DFT results

Measurements on LuAuGe (P63mc) find a = 4.377, c = 7.117 Å (single crystal, 295 K, single-crystal X-ray diffraction). We ran GGA-PBEsol on LuAuGe (P63mc) and found that its lattice constant a is 4.381 Å, its lattice constant c is 7.023 Å, its density is 12.65 g/cm³, its mean distance to the nearest neighbour is 2.706 Å, its shortest distance from Lu to its first shell of neighbours is 2.900 Å and its longest distance from Lu to its first shell of neighbours is 3.512 Å.